DFT (r2SCAN) gives CaIn6Ga2 in #12 an interband contribution to ε2 at 3 eV of 8.4 and an interband contribution to ε2 at 5 eV of 2.1. PET-MAD-S 1.6 (machine-learned potential) gives AlRh6Si4 in #187 a minimum optical phonon frequency ω_min at the Γ point (imaginary modes negative) of 36.12 1/cm. HSE06 + spin-orbit coupling gives free holes in ordered CdSe0.25S0.75 in #31 a thermopower at 900 K for a doping level of 1e+18 cm⁻³ of 710 uV/K, a thermopower at 900 K for a doping level of 1e+19 cm⁻³ of 512 uV/K, a thermopower at 900 K for a doping level of 1e+20 cm⁻³ of 317 uV/K and a thermopower at 900 K for a doping level of 1e+21 cm⁻³ of 143 uV/K. DFT (r2SCAN) predicts that W13Mn3 in Amm2 has a mean net atomic charge of W from Bader analysis of -0.05 e and a mean net atomic charge of Mn from Bader analysis of 0.20 e. optB88-vdW gives Si2SbTe2Se in #6 (keeping the Ge2SbTe2Se lattice) an average DOS within approximately ±0.4 eV of the Fermi level of 0.251 states/eV per atom. r²SCAN with HSE06 band edges predicts that Co_Mg in Mg3WN4 in #31 (Wyckoff site 4b, x = 0.25, y = 0.33, z = 0.5, growth conditions minimizing the defect formation energy) has a defect formation energy at the valence band maximum (q = +3) of 0.27 eV, a defect formation energy at the valence band maximum (q = +2) of -0.14 eV, a defect formation energy at the valence band maximum (q = +1) of 0.25 eV, a defect formation energy at the valence band maximum (q = 0) of 1.68 eV, a defect formation energy at the valence band maximum (q = -1) of 5.35 eV and a defect formation energy at the valence band maximum (q = -2) of 10.12 eV. r²SCAN+U+rVV10 predicts that KFe2VCl8 in P-1 has an E above hull of 82 meV atom⁻¹ and a crystallographic density Dx of 2.68 g cm⁻³. r²SCAN+rVV10 predicts that Ra3V2S8 in #166 has a CBM effective mass of 2.30 m_e. r²SCAN+rVV10 predicts that Rb3Mg2NpSe6 in #12 has an occupied Se 4p band center relative to the valence band maximum of -1.48 eV. r²SCAN+U gives Na4Fe3AlO8 in P1 a ΔE to next VB (same spin) of 0.02 eV. DFT (r2SCAN) gives BaPdGeSi2 in I4mm an interband contribution to ε2 at 0.5 eV of 71, an interband contribution to ε2 at 0.75 eV of 36, an interband contribution to ε2 at 1 eV of 37, an interband contribution to ε2 at 1.25 eV of 18, an interband contribution to ε2 at 1.5 eV of 12 and an interband contribution to ε2 at 2 eV of 13. hybrid DFT (HSE06) predicts that AuPd2AgSn2 in P3m1 has an average DOS within approximately ±0.2 eV of the Fermi level of 0.278 states/eV per atom. r²SCAN+U predicts that NpAm2O6 in #164 has a color coordinate L* of 42, a color coordinate a* of -2, a CIELAB b* of 1 and a chroma C* of 2. DFT (r2SCAN) gives V3Co2Pt3 in Pmmm a log-log slope of magnetic moment versus volume of 5.63 and a bulk modulus (K) of 213 GPa. DFT (r2SCAN) gives SrCuCrS3 in #11 a formation energy per atom of -1.31 eV per atom. Experimentally, NbFeSb (F-43m) has a Debye temperature of 375 K (polycrystal, calorimetric, C/T vs T² fit below 11 K). DFT (r2SCAN) predicts that half-Heusler niobium iron antimonide has a phonon cut-off frequency ν_max of 358 1/cm, a highest long-wavelength LO phonon frequency ωLO of 358 1/cm, an average phonon frequency of 205 1/cm, a Debye temperature θD from the average phonon frequency of 393 K, a largest frequency gap in the phonon band structure of 21 1/cm and an E_ZPE of 38.1 meV atom⁻¹. DFT (r2SCAN) predicts that CoAuSe2 in #166 has a color coordinate L* of 73, a color coordinate a* of -3, a CIELAB b* of 9 and a chroma C* of 9. DFT (r2SCAN) gives TaNbCuAl3 in R3m (+2% uniaxial strain along [1-100], other dimensions held) a minimum optical phonon frequency ω_min at the Γ point (imaginary modes negative) of 118.9 1/cm. r²SCAN + spin-orbit coupling gives holes in InTeS in P21/c (remark: The undoped crystal's own electrons and holes change the coefficient by 10 μV/K or more up to 10¹⁹ per cm³ at 300 K, up to 10²⁰ at 600 K and up to 10²⁰ at 900 K, and the second set's often at heavier doping and lower temperature too. Those values hang on the gap, and on giving electrons and holes the same relaxation time. r2SCAN usually makes a gap too narrow. HSE06 gives these bands a gap of 0.46 eV) a thermopower at 300 K for a doping level of 1e+18 cm⁻³ of 86 uV/K, a thermopower at 300 K for a doping level of 1e+19 cm⁻³ of 342 uV/K, a thermopower at 300 K for a doping level of 1e+20 cm⁻³ of 228 uV/K and a thermopower at 300 K for a doping level of 1e+21 cm⁻³ of 53 uV/K. HISS gives the Mg2AgInSe4(010) surface in #8 (slab thickness = 8.5 Å) a CBM depth below vacuum of 3.93 eV. DFT (r2SCAN) predicts that SrGe4O9 in #150 has a K0 of 100 GPa. DFT (PBEsol) predicts that AlScIrPt in #216 (remark: without LO-TO splitting) has a highest Γ-point phonon frequency of 299 1/cm. HSE06 + spin-orbit coupling gives free holes in Sr2Ca2P2O in #139 a max. power factor/τ (T = 300 K) of 14 ×10¹⁰ W/(m K² s), a max. power factor/τ (T = 600 K) of 32 ×10¹⁰ W/(m K² s) and a max. power factor/τ (T = 900 K) of 46 ×10¹⁰ W/(m K² s). r²SCAN+rVV10 gives Pd2IrTe6 in P-31m an elastic stiffness constant C11 of 133 GPa, an elastic stiffness constant C12 of 57.2 GPa, an elastic stiffness constant C13 of 37.7 GPa, an elastic stiffness constant C33 of 72.0 GPa, an elastic stiffness constant C44 of 25.6 GPa and an elastic stiffness constant C15 of 8.4 GPa.